Simulation summary

La2Ni3RuSb4 (P-4m2) / DFT (r2SCAN) / bandgap calculated with spin–orbit coupling (SOC) 0.00 eV
CaMnSbO6 (P-31c) / r2SCAN+U / bandgap calculated with spin–orbit coupling (SOC) 0.00 eV
Sr3OsO6 (P-1) / DFT (r2SCAN) / bandgap calculated with spin–orbit coupling (SOC) 0.00 eV
ZrPoS (P3m1) / hybrid DFT (HSE06) / bandgap calculated with spin–orbit coupling (SOC) 0.00 eV
Heusler ErPd2Sn / DFT (r2SCAN) (remark: 4f levels left out) / bandgap calculated with spin–orbit coupling (SOC) 0.00 eV; vs measured: band gap 0 eV (a metal, no gap)
Rh9IrZn2 (P4/mmm) / DFT (r2SCAN) / bandgap calculated with spin–orbit coupling (SOC) 0.00 eV
Sr3Ag3Au8 (Immm) / DFT (r2SCAN) / bandgap calculated with spin–orbit coupling (SOC) 0.00 eV
Na4Pa3NbN8 (R-3m) / DFT (r2SCAN) / bandgap calculated with spin–orbit coupling (SOC) 1.29 eV
La8IrGa2 (C2/m) / DFT (r2SCAN) / bandgap calculated with spin–orbit coupling (SOC) 0.00 eV
Li12Zr4Nb4Te7SeO48 (P1) / r2SCANh / bandgap calculated with spin–orbit coupling (SOC) 3.44 eV / mass density 5.17 g/cm3 / energy relative to competing phases 38 meV per atom
Ca2Ir2Zn3In (Cm) / DFT (r2SCAN) / bandgap calculated with spin–orbit coupling (SOC) 0.00 eV
MgHf4Se8 (C2/m) / DFT (r2SCAN) / bandgap calculated with spin–orbit coupling (SOC) 0.00 eV